DFT results

Nb4SiSe8 (R3m)
functional: r2SCAN
rms displacement of Nb along c at 298 K: 0.078 angstrom
Nb RMS displacement ⊥ c at 298 K: 0.075 angstrom
rms displacement of Si along c at 298 K: 0.080 angstrom
Si RMS displacement ⊥ c at 298 K: 0.079 angstrom
rms displacement of Se along c at 298 K: 0.083 angstrom
Se RMS displacement ⊥ c at 298 K: 0.084 angstrom

CaGa₃NaP₄ (P222₁, orthorhombic)
functional: r2SCAN
formation energy per atom: -0.62 eV per atom

Ca₅S₆Sr (C2/m, monoclinic), Caᵢ, growth conditions most conducive to defect formation
functional: r²SCAN with HSE06 band edges
remark: further charges may be stable
ΔHf (EF = E_VBM + Eg/2): 1.71 eV

NbSe₄V (P6̄m2, hexagonal)
functional: r²SCAN+rVV10
solar-weighted absorptance of an optically thick sample: 64 %
visible light transmittance of a 10 nm film: 43 %
spectral extent of optical hyperbolicity: 0.00 eV
avg. Im ε_inter for λ from 800 to 2500 nm: 5.0

CoFeIn (P6₃/mmc, hexagonal)
functional: PBEsol+SOC
net magnetic moment μ: 1.17 Bohr magnetons per atom

CoH₆RbZn (P312, trigonal)
functional: r2SCAN
electron DOS mass mde: 2.9 m_0
effective density of states in the conduction band at 300 K: 1.3e+20 cm⁻³
energy difference between the first and second conduction bands: 1.71 eV
effective mass of holes: 7.5 m_0
DOS effective mass m*_DOS (holes): 7.0 m_0
valence-band effective DOS at 300 K: 4.6e+20 cm⁻³

La₂N₃Ru(0 0 1) (Immm, orthorhombic)
functional: r²SCAN+rVV10
surface energy σ: 1.28 J/m²

cubic NaF(100) on top of orthorhombic Rb₂PtS₂(001)
functional: r²SCAN+rVV10
work of separation: 0.263 J/m²
shortest nearest-neighbour distance across the interface: 2.71 angstrom
dipole-induced potential shift at the interface: 0.567 eV

Au₄NbTa (Cmmm, orthorhombic)
functional: r2SCAN
G-modulus: 51.8 GPa
Young's modulus: 141 GPa
Poisson ratio: 0.37
density ρ: 16.8 g/cm^3
B: 176 GPa
universal anisotropic index: 0.36

AuIn₂ (Fm3̄m, cubic)
functional: r2SCAN
atomic volume: 23.6 Å3/atom
experimental value: volume = 22.91 Å³/atom (diffraction)

tetragonal Ga₂Te₅(100) on top of InSe(0001) (P6̄m2)
functional: r²SCAN+rVV10
work of separation: 0.18 J/m²
shortest nearest-neighbour distance across the interface: 3.66 angstrom
dipole-induced potential shift at the interface: -0.07 eV

ScZn₄Zr₃ (P4/mmm, tetragonal)
functional: r2SCAN
K0: 105 GPa

Bi₂SSe₂ (R3̄m, rhombohedral)
functional: LDA
atomic volume: 26.3 Å3/atom

NaLiIn2Te4 (I-4)
functional: r²SCAN+rVV10
in-plane (ab) electron effective mass: 0.26 m_0
electron effective mass along [001]: 0.29 m_0

La6Ir3In (P21/m)
functional: r2SCAN
avg. Bader charge (La): 1.27 e
avg. Bader charge (Ir): -2.03 e
avg. Bader charge (In): -1.51 e

La4N2S3 (C2/m)
functional: r²SCAN+rVV10
calculated E_gap: 1.61 eV

MnNiP₂Zr₄ (Pm, monoclinic)
functional: r2SCAN
relative change in magnetic moment per unit volumetric strain, (dM/M)/(dV/V): 1.50
B: 142 GPa

MnW2Se2S4 (Pc), (100) surface, ending in S over W, S and S, from the bulk band edges
functional: r²SCAN+rVV10
surface electron affinity: 4.62 eV

NbSn₃Ti₁₂ (Pmmm, orthorhombic)
functional: r2SCAN
spontaneous magnetization: 0.22 T
spin polarization at EF: 20 %

C₁₀H₁₂N₂O₃S (P1̄, triclinic)
functional: r²SCAN+rVV10
avg. Bader charge (C): 0.19 e
avg. Bader charge (H): 0.12 e
avg. Bader charge (O): -0.78 e
avg. Bader charge (N): -0.59 e
avg. Bader charge (S): 0.21 e

AsSc₃Te₂ (R3̄m, rhombohedral)
functional: r²SCAN+rVV10
net magnetic moment μ: 0.00 Bohr magnetons per atom

Ag₂AlF₇Ni (Imma, orthorhombic)
functional: r²SCAN+U
calculated E_gap: 2.36 eV

CdIn₄P₄Se (R3m, rhombohedral), Sn_In, 3a position (0, 0, 0.8), optimal growth conditions for forming this defect
functional: r²SCAN+rVV10 with HSE06 band edges
formation energy at the VBM for charge state +1: -0.79 eV
formation energy at the VBM for charge state 0: 0.45 eV

TlCuUTe3 (Cmcm)
functional: r²SCAN+rVV10
formation energy per atom: -0.66 eV per atom